Simulation summary

Within r2SCAN, Cs3Mg2CoH9 (space group C2/m) is found to have an energy above hull of 15 meV/atom, a cohesive energy of 2.37 eV/atom, a states at Fermi level of 0.05 per eV per atom, an unenhanced Sommerfeld coefficient of 1.6 mJ/(mol K²) and a density of 3.61 g/cm³. Within r2SCAN, La2Ni3RhP4 (space group P-4m2, tetragonal) is found to have an energy above hull of 35 meV/atom, a cohesive energy of 5.17 eV/atom, a states at Fermi level of 0.33 per eV per atom, an unenhanced Sommerfeld coefficient of 7.7 mJ/(mol K²) and a density of 7.13 g/cm³. Within r2SCAN, CrNiB3 (space group Cmcm) is found to have an energy above hull of 6 meV/atom, a cohesive energy of 5.65 eV/atom, a states at Fermi level of 0.28 per eV per atom, an unenhanced Sommerfeld coefficient of 3.35 mJ/(mol K²) and a density of 6.08 g/cm³. Within r2SCAN, CuCoS4 (space group P2/m, monoclinic) is found to have an energy above hull of 44 meV/atom, a cohesive energy of 3.71 eV/atom, a states at Fermi level of 0.40 per eV per atom, an unenhanced Sommerfeld coefficient of 5.64 mJ/(mol K²) and a density of 4.50 g/cm³. YMnS3 (space group Pnma, orthorhombic) was studied in r2SCAN, where its energy above hull equals 82 meV/atom, its cohesive energy equals 4.82 eV/atom, its states at Fermi level equals 0.15 per eV per atom, its unenhanced Sommerfeld coefficient equals 1.75 mJ/(mol K²) and its density equals 4.29 g/cm³. Within r2SCAN, Hf6AgAs2 (space group P-62m, hexagonal) is found to have an energy above hull of 134 meV/atom, a cohesive energy of 5.71 eV/atom, a states at Fermi level of 0.63 per eV per atom, an unenhanced Sommerfeld coefficient of 13.41 mJ/(mol K²), a density of 12.46 g/cm³ and a formation energy with spin-orbit coupling of -0.513 eV/atom. Within r2SCAN, Mn4N3 (space group I4/mmm, tetragonal) is found to have an energy above hull of 27 meV/atom, a cohesive energy of 4.46 eV/atom, a states at Fermi level of 0.34 per eV per atom, an unenhanced Sommerfeld coefficient of 5.60 mJ/(mol K²) and a density of 6.14 g/cm³. Within r2SCAN, Mg5Pt10Si16 (space group F-43m, cubic) is found to have an energy above hull of 0.0 meV/atom, a cohesive energy of 5.14 eV/atom, a states at Fermi level of 0.17 per eV per atom, an unenhanced Sommerfeld coefficient of 12.4 mJ/(mol K²), a density of 8.36 g/cm³ and a formation energy with spin-orbit coupling of -0.608 eV/atom. Within r²SCAN+rVV10, Ba3Au2Sb2 (space group C2/m, monoclinic) is found to have an energy above hull of 106 meV/atom, a cohesive energy of 3.83 eV/atom, a states at Fermi level of 0.52 per eV per atom, an unenhanced Sommerfeld coefficient of 8.54 mJ/(mol K²), a density of 7.35 g/cm³ and a formation energy with spin-orbit coupling of -0.984 eV/atom. Within r2SCAN, NiRuZnGe (space group Pmmm, orthorhombic) is found to have an energy above hull of 72 meV/atom, a cohesive energy of 4.27 eV/atom, a states at Fermi level of 0.39 per eV per atom, an unenhanced Sommerfeld coefficient of 3.68 mJ/(mol K²) and a density of 9.73 g/cm³. Within r2SCAN, V14WRu (space group Cmmm, orthorhombic) is found to have an energy above hull of 12 meV/atom, a cohesive energy of 5.08 eV/atom, a states at Fermi level of 1.23 per eV per atom, an unenhanced Sommerfeld coefficient of 46.4 mJ/(mol K²), a density of 7.73 g/cm³ and a formation energy with spin-orbit coupling of -0.100 eV/atom. CaPd4Bi12 (space group Im-3, cubic) was studied in r²SCAN+rVV10, where its energy above hull equals 33 meV/atom, its cohesive energy equals 3.21 eV/atom, its states at Fermi level equals 0.50 per eV per atom, its unenhanced Sommerfeld coefficient equals 20.2 mJ/(mol K²), its density equals 10.24 g/cm³ and its formation energy with spin-orbit coupling equals -0.199 eV/atom. Sc3GeN (space group Cmcm, orthorhombic) was studied in r2SCAN, where its energy above hull equals 69 meV/atom, its cohesive energy equals 5.45 eV/atom, its states at Fermi level equals 0.62 per eV per atom, its unenhanced Sommerfeld coefficient equals 7.30 mJ/(mol K²) and its density equals 4.40 g/cm³. Within r2SCAN, La3YGe2C (space group Immm, orthorhombic) is found to have an energy above hull of 74 meV/atom, a cohesive energy of 5.18 eV/atom, a states at Fermi level of 0.16 per eV per atom, an unenhanced Sommerfeld coefficient of 2.59 mJ/(mol K²) and a density of 5.71 g/cm³. Within r2SCAN, Mo3Rh4 (space group Immm, orthorhombic) is found to have an energy above hull of 44 meV/atom, a cohesive energy of 5.70 eV/atom, a states at Fermi level of 0.77 per eV per atom, an unenhanced Sommerfeld coefficient of 12.74 mJ/(mol K²) and a density of 11.52 g/cm³. Zr3Ni8Ga (space group R3m, rhombohedral) was studied in r2SCAN, where its energy above hull equals 65 meV/atom, its cohesive energy equals 5.19 eV/atom, its states at Fermi level equals 0.66 per eV per atom, its unenhanced Sommerfeld coefficient equals 18.6 mJ/(mol K²) and its density equals 8.47 g/cm³. V4RuRh4 (space group I4/mmm, tetragonal) was studied in r2SCAN, where its energy above hull equals 89 meV/atom, its cohesive energy equals 5.52 eV/atom, its states at Fermi level equals 0.88 per eV per atom, its unenhanced Sommerfeld coefficient equals 18.63 mJ/(mol K²) and its density equals 9.71 g/cm³. CaMg5Ga2 (space group Immm) was studied in r2SCAN, where its energy above hull equals 13 meV/atom, its cohesive energy equals 2.25 eV/atom, its states at Fermi level equals 0.35 per eV per atom, its unenhanced Sommerfeld coefficient equals 6.56 mJ/(mol K²) and its density equals 2.71 g/cm³. Within r2SCAN, RhPt2 (space group Cmcm) is found to have an energy above hull of 6 meV/atom, a cohesive energy of 5.62 eV/atom, a states at Fermi level of 1.28 per eV per atom, an unenhanced Sommerfeld coefficient of 9.06 mJ/(mol K²), a density of 18.34 g/cm³ and a formation energy with spin-orbit coupling of -0.025 eV/atom. Ba2Mg12Ag7 (space group P-6, hexagonal) was studied in r2SCAN, where its energy above hull equals 34 meV/atom, its cohesive energy equals 2.29 eV/atom, its states at Fermi level equals 0.38 per eV per atom, its unenhanced Sommerfeld coefficient equals 18.7 mJ/(mol K²) and its density equals 4.54 g/cm³. Sc4HfCu5 (space group P4/mmm, tetragonal) was studied in r2SCAN, where its energy above hull equals 18 meV/atom, its cohesive energy equals 4.43 eV/atom, its states at Fermi level equals 0.68 per eV per atom, its unenhanced Sommerfeld coefficient equals 16.0 mJ/(mol K²), its density equals 6.63 g/cm³ and its formation energy with spin-orbit coupling equals -0.234 eV/atom. Mg2Ti (space group P-3m1, trigonal) was studied in r2SCAN, where its energy above hull equals 55 meV/atom, its cohesive energy equals 2.65 eV/atom, its states at Fermi level equals 0.53 per eV per atom, its unenhanced Sommerfeld coefficient equals 3.75 mJ/(mol K²) and its density equals 2.62 g/cm³. TiTeS (space group P21/m, monoclinic) was studied in r²SCAN+rVV10, where its energy above hull equals 31 meV/atom, its cohesive energy equals 4.67 eV/atom, its states at Fermi level equals 0.23 per eV per atom, its unenhanced Sommerfeld coefficient equals 1.62 mJ/(mol K²), its density equals 4.72 g/cm³ and its formation energy with spin-orbit coupling equals -1.173 eV/atom. Within r2SCAN, Sc3Ni4 (space group R-3) is found to have an energy above hull of 64 meV/atom, a cohesive energy of 4.80 eV/atom, a states at Fermi level of 0.49 per eV per atom, an unenhanced Sommerfeld coefficient of 8.19 mJ/(mol K²) and a density of 5.89 g/cm³. V3Rh2Ir (space group Ima2, orthorhombic) was studied in r2SCAN, where its energy above hull equals 27 meV/atom, its cohesive energy equals 5.82 eV/atom, its states at Fermi level equals 0.51 per eV per atom, its unenhanced Sommerfeld coefficient equals 7.20 mJ/(mol K²), its density equals 11.2 g/cm³ and its formation energy with spin-orbit coupling equals -0.478 eV/atom. Within r2SCAN, WCoB (space group Pnma) is found to have an energy above hull of 0.0 meV/atom, a cohesive energy of 6.67 eV/atom, a states at Fermi level of 0.20 per eV per atom, an unenhanced Sommerfeld coefficient of 1.38 mJ/(mol K²), a density of 13.92 g/cm³ and a formation energy with spin-orbit coupling of -0.358 eV/atom. Measurements on it find a density of 13.69 g/cm³. TlBi2 (space group P6/mmm, hexagonal) was studied in r²SCAN+rVV10, where its energy above hull equals 18 meV/atom, its cohesive energy equals 2.48 eV/atom, its states at Fermi level equals 0.46 per eV per atom, its unenhanced Sommerfeld coefficient equals 3.21 mJ/(mol K²), its density equals 11.03 g/cm³ and its formation energy with spin-orbit coupling equals 0.011 eV/atom. In experiments on it, the Sommerfeld coefficient is 8.64 mJ/(mol K²) (below 4 K, by relaxation calorimetry, on a polycrystal). RbV4S8 (space group C2/m, monoclinic) was studied in r2SCAN, where its energy above hull equals 0.0 meV/atom, its cohesive energy equals 4.50 eV/atom, its states at Fermi level equals 0.03 per eV per atom, its unenhanced Sommerfeld coefficient equals 0.9 mJ/(mol K²) and its density equals 2.84 g/cm³. Within r2SCAN, HfZr14Nb (space group Amm2, orthorhombic) is found to have an energy above hull of 60 meV/atom, a cohesive energy of 5.72 eV/atom, a states at Fermi level of 1.01 per eV per atom, an unenhanced Sommerfeld coefficient of 38.1 mJ/(mol K²), a density of 6.96 g/cm³ and a formation energy with spin-orbit coupling of 0.053 eV/atom. KMnP2Se7 (space group P1, triclinic) was studied in r²SCAN+rVV10, where its energy above hull equals 40 meV/atom, its cohesive energy equals 3.24 eV/atom, its states at Fermi level equals 0.09 per eV per atom, its unenhanced Sommerfeld coefficient equals 2.4 mJ/(mol K²) and its density equals 4.02 g/cm³. Within r2SCAN, VCoGe (space group Pnma, orthorhombic) is found to have an energy above hull of 97 meV/atom, a cohesive energy of 4.70 eV/atom, a states at Fermi level of 0.25 per eV per atom, an unenhanced Sommerfeld coefficient of 1.77 mJ/(mol K²) and a density of 7.79 g/cm³. Within r2SCAN, La3Rh4Ga2Si2 (space group Immm, orthorhombic) is found to have an energy above hull of 5 meV/atom, a cohesive energy of 5.41 eV/atom, a states at Fermi level of 0.59 per eV per atom, an unenhanced Sommerfeld coefficient of 15.4 mJ/(mol K²) and a density of 7.68 g/cm³.